Simulation summary

BaTiS$_{3}$ (barium titanium sulfide) (#62) by HSE => computed energy band gap 0.7 eV [measured: BaTiS3 (hexagonal room-temperature phase, P63cm): band gap = 0.3 eV (300 K, scanning tunnelling spectroscopy)]
Sr$_{3}$PbS$_{4}$ (#47) by r²SCAN0 => computed energy band gap 3.9 eV